DFT results

Calculations on Ce6Ru2Pb (C2/m) with r2SCAN (remark: One compound that might be among its lowest competing phases, Ce5RuPb2 (from Alexandria, space group Pbam, with 16 atoms in its primitive cell), went uncalculated, so the energy above the hull may be too low) yield a distance to the convex hull of 13 meV/atom.
Calculations on RuYO4 (P21/c) with r2SCAN yield a distance to the convex hull of 0.0 meV/atom, a cohesion energy of 5.93 eV per atom and a D_calc of 5.88 g/cm^3.
Calculations on CsTl2MoCl8 (P2/m) with r2SCAN+U+rVV10 yield a distance to the convex hull of 114 meV/atom, a D_calc of 4.45 g/cm^3 and a spin-orbit-corrected formation energy per atom of -1.217 eV per atom.
Calculations on GaCsSb2 (C2/c) with r2SCAN+rVV10 yield a distance to the convex hull of 26 meV/atom, a cohesion energy of 2.76 eV per atom, a D_calc of 5.29 g/cm^3 and a spin-orbit-corrected formation energy per atom of -0.410 eV per atom.